First-principles data

According to r²SCAN, DyKO8Se2 (P-3, trigonal) has a volume of 17 Å³/atom. Experiment gives DyKO8Se2 (Pna21) a volume of 14.55 Å³/atom (diffraction).
At the r²SCAN level, AuCaRhSi2 (I-4m2, tetragonal) shows a plasma frequency of 4.72 eV, a rms Fermi velocity of 5.14 ×10⁵ m/s, a resistivity times mean free path of 12.1 ×10⁻¹⁶ Ω m², a lowest plasma frequency of 4.68 eV, a highest plasma frequency of 4.74 eV and a resistivity times mean free path along best axis of 11.3 ×10⁻¹⁶ Ω m².
According to r2SCAN with HSE06 band edges, a Nb atom occupying a Te lattice site in beta-O3Te has a transition level above valence band (+3/+2) of 0.81 eV, a transition level below conduction band (+3/+2) of 2.12 eV, a transition level above valence band (0/-1) of 1.18 eV and a transition level below conduction band (0/-1) of 1.75 eV.
At the r2SCAN+rVV10 level, C7H15NO5 (P21) shows an electron density of states mass of 4.5 m_e, an effective density of conduction states at 300 K of 2.4e+20 per cm³, a distance to the next conduction band of 0.04 eV, a hole density of states mass of 28 m_e, an effective density of valence states at 300 K of 3.6e+21 per cm³ and a distance to the next valence band of 0.00 eV.
At the PET-OMat-S (machine-learned potential) level, Ag5Ti2 (I4/mmm, tetragonal) (under uniaxial strain of +0.75% in the [100] direction) shows a volume of 18 Å³/atom.
According to r²SCAN, Pt7Ti (I4/mmm, tetragonal) has a mean interband ε2 from 800 to 2500 nm of 76.
At the r²SCAN level, Ce2Hf3N6Pu (C2/m, monoclinic) shows a sizes of spin moments (with spin-orbit coupling, Ce) of 0.45 μB and a sizes of spin moments (with spin-orbit coupling, Pu) of 4.21 μB.
At the r2SCAN+rVV10 with HSE06 band edges level, orthorhombic BaCu2S2 (001)/trigonal Te (10-10) shows a valence offset (film less substrate) of -0.588 eV and a conduction offset (film less substrate) of 1.03 eV.
According to r2SCAN+rVV10, K2SeCl8 (C2/m) has a hole mass (at 19° from the normal to the bc plane) of 2.2 m_e, a hole mass (along b) of 2.4 m_e and a hole mass (at 19° from c) of 10 m_e.
At the PET-MAD-S 1.6 (machine-learned potential) level, chalcopyrite N2SnZn (+1% (001) biaxial strain) shows a lowest optical phonon at the zone centre (negative if imaginary) of 148.3 cm⁻¹.
According to r2SCAN + SOC, mobile electrons in GeS2Sr2Te2 (P2_1/m, monoclinic) (remark: The undoped crystal's own electrons and holes change the coefficient by 10 μV/K or more up to 10¹⁹ per cm³ at 900 K, and the second set's often at heavier doping and lower temperature too. Those values hang on the gap, and on giving electrons and holes the same relaxation time. r2SCAN usually makes a gap too narrow. HSE06 gives these bands a gap of 0.99 eV) has a Seebeck coefficient at 600 K (doping 1e+18 per cm³) of -506 μV/K, a Seebeck coefficient at 600 K (doping 1e+19 per cm³) of -317 μV/K, a Seebeck coefficient at 600 K (doping 1e+20 per cm³) of -141 μV/K and a Seebeck coefficient at 600 K (doping 1e+21 per cm³) of -63 μV/K.
According to r2SCAN+rVV10, cubic inverse perovskite OSiSr3 has a nearest neighbours (Sr–O) of 2.51 Å and a nearest neighbours (Sr–Si) of 3.55 Å.
At the r²SCAN level, Ba4RuIr2O10 (Cmc21) shows a mean Bader basin volume (Ba) of 22.8 Å³, a mean Bader basin volume (Ru) of 10.0 Å³, a mean Bader basin volume (Ir) of 11.9 Å³ and a mean Bader basin volume (O) of 12.8 Å³.
According to PBEsol+DMFT, COTi4 (P2/m, monoclinic) (cell parameters taken from Zr4CO) has a largest lasting moment of a d shell in the paramagnet of 0.205 μB, a largest instantaneous moment of a d shell of 1.612 μB and a mass enhancement of the quasiparticles of 1.277.
At the r²SCAN level, As2Ba2O8Pd (C2/m, monoclinic) shows a distance to the next valence band of 0.17 eV.
According to r²SCAN, Fe4Ni15Ir (P4/mmm) has a formation energy of -0.1 eV/atom.
At the HSE06 level, AgTi4 (I4/mmm, tetragonal) shows a calculated band gap of 0.0 eV.
According to r²SCAN, Cs2HgO4Pb (C2, monoclinic) has an electron density of states mass of 0.61 m_e, an effective density of conduction states at 300 K of 1.2e+19 per cm³, a distance to the next conduction band of 2.82 eV, a hole mass of 5.4 m_e, a hole density of states mass of 9.3 m_e and an effective density of valence states at 300 K of 7.2e+20 per cm³.
At the r²SCAN level, B6Nb4Ti (Cmmm, orthorhombic) shows a states at the Fermi level of 0.20 per eV per atom.
At the r2SCAN+U level, Mg2FeRuO6 (R3) shows a spontaneous polarisation of 84.7 μC/cm², a switching barrier upper bound of 88.3 meV/atom, a polar well depth upper bound of 58.7 meV/atom, an ideal switching field upper bound of 62.0 MV/cm and a non-polar reference's energy above the crystal of 58.7 meV/atom.
At the r2SCAN+U shifted to the HSE06 gap level, bonshtedtite (CFeNa3O7P) shows a refractive index at long wavelengths of 1.61, an electronic permittivity of 2.58, a refractive index at 589 nm of 1.62, a birefringence at long wavelengths of 0.070, a birefringence at 589 nm of 0.073 and a Abbe number of 54.
According to r2SCAN+U, Ag5Cu2F12 (Cm) has a largest spin moment within a sphere of 0.80 μB.
According to r2SCAN+rVV10, Na5NpTe4 (Immm) has a hole mass (along a) of 1.9 m_e, a hole mass (along b) of 6.4 m_e and a hole mass (along c) of 6.8 m_e.
According to r²SCAN, ordered Hg0.5Zn0.5S (R3m, rhombohedral) has a nearest neighbours (Zn–S) of 2.31 Å and a nearest neighbours (Hg–S) of 2.52 Å.